Simulation summary

ZrNb$_{10}$N (space group P4/nmm) was studied in r²SCAN, where its formation energy equals -0.31 eV per atom.

Mg$_3$NiPd$_{12}$ (space group P4/mmm) was studied in r²SCAN, where its formation energy equals -0.34 eV per atom.

Within RPA@r2SCAN, HfFe$_2$Ge (space group Fm$\bar{3}$m) is found to have a formation energy of -0.31 eV per atom.

Experiment gives MgCr2O4 (Fd-3m) a formation enthalpy of -1771.1 kJ/mol (298 K). Within PBE, magnesium chromite (space group Cmcm) is found to have a formation energy of -2.12 eV per atom.

Mg$_2$Ni$_3$As (space group P6$_3$/mmc) was studied in r²SCAN, where its formation energy equals -0.39 eV per atom.

Within MS-B86bl, a two-dimensional crystal of ordered Hf$_{0.75}$Ti$_{0.25}$Te$_2$ (space group R$\bar{3}$m) (1-layer) (remark: doubtful: it includes the strain energy of another functional's geometry) is found to have a formation energy of -0.82 eV per atom.

C12Cl8AuN5O3 (space group C2) was studied in SevenNet-l3i5+D3(BJ) (machine-learned potential), where its formation energy equals -0.01 eV per atom.

Bi$_3$O$_4$Cl (space group C2/c) was studied in PBE0, where its formation energy equals -1.20 eV per atom.

U2H2I3Br (space group P3m1) was studied in r2SCAN+rVV10, where its formation energy equals -1.12 eV per atom.

La$_2$ScTe (space group Cmme) was studied in r²SCAN, where its formation energy equals -0.52 eV per atom.

Rb$_3$AgO$_2$ (space group Ibam) was studied in vdW-DF-cx, where its formation energy equals -1.08 eV per atom.

Within r²SCAN, Nb$_2$CrIr$_9$ (space group P4/mmm) is found to have a formation energy of -0.51 eV per atom.

Within LAK, Sc$_4$Au$_6$CuAg (space group I4mm) (remark: doubtful: it includes the strain energy of another functional's geometry) is found to have a formation energy of -0.64 eV per atom.

NiTi$_6$N$_7$ (space group I4/mmm) was studied in r²SCAN, where its formation energy equals -1.65 eV per atom.

Within r²SCAN, CrMo$_2$CN$_2$ (space group P$\bar{6}$m2) is found to have a formation energy of -0.37 eV per atom.

La$_2$PdAs$_2$ (space group P6$_3$/mmc) was studied in r²SCAN, where its formation energy equals -1.57 eV per atom.

Sc$_2$Ag$_3$Sb$_3$ (space group Cmcm) was studied in r2SCAN+rVV10, where its formation energy equals -0.53 eV per atom.

Within r²SCAN, Li$_3$Ti$_3$Ta$_2$Co$_5$Ge$_5$ (space group R3m) is found to have a formation energy of -0.49 eV per atom.

Within r²SCAN, RbCdAs (space group P4/nmm) is found to have a formation energy of -0.54 eV per atom.

Within r²SCAN, PaCo$_3$P (space group I4mm) is found to have a formation energy of -0.55 eV per atom.

Within LDA, ordered Sc$_2$Sn$_{0.75}$Ge$_{0.25}$Se (space group R$\bar{3}$m) (remark: doubtful: it includes the strain energy of another functional's geometry) is found to have a formation energy of -1.24 eV per atom.

Within HSE06, TaIrNiAl (space group R3m) is found to have a formation energy of -0.69 eV per atom.

Within r2SCAN+rVV10, C$_{12}$H$_8$CuIN$_2$ (space group P$\bar{1}$) is found to have a formation energy of 0.00 eV per atom.

Zr$_2$TiWS$_8$ (space group P$\bar{3}$m1) was studied in r2SCAN+D3(BJ), where its formation energy equals -1.43 eV per atom.

Within revPBE+D3, kamiokite (Fe$_2$Mo$_3$O$_8$) (remark: D3 may have made this false) is found to have a formation energy of -1.57 eV per atom.

Pd4InGa5 (space group Cm) was studied in r²SCAN (remark: doubtful: it includes the strain energy of another functional's geometry), where its formation energy equals -0.56 eV per atom.

As measured, MoSe2 (P63/mmc) has a formation enthalpy of -234.2 kJ/mol (powder, 298.15 K, fluorine-combustion calorimetry). Within r2SCAN+rVV10, 2H-molybdenum(IV) selenide is found to have a formation energy of -0.75 eV per atom.

NiCu$_3$ (space group Pmm2) was studied in PBEsol, where its formation energy equals 0.02 eV per atom.

Experiment gives CuMoO4 (P-1) a formation enthalpy of -226.6 kcal/mol. cupric molybdate (space group Pnma) was studied in r2SCAN+U+rVV10, where its formation energy equals -1.53 eV per atom.

Within r2SCAN+SOC, ordered In$_{0.25}$Ga$_{0.5}$Al$_{0.25}$As (space group C2/m) (remark: doubtful: it includes the strain energy of another functional's geometry) is found to have a formation energy of -0.07 eV per atom.

Nb8BC3 (space group C2/m) was studied in MACE-MPA-0 (machine-learned potential), where its formation energy equals -0.46 eV per atom.

Within LDA, CaPdAs$_2$O$_6$ (space group R3) (remark: doubtful: it includes the strain energy of another functional's geometry) is found to have a formation energy of -1.55 eV per atom.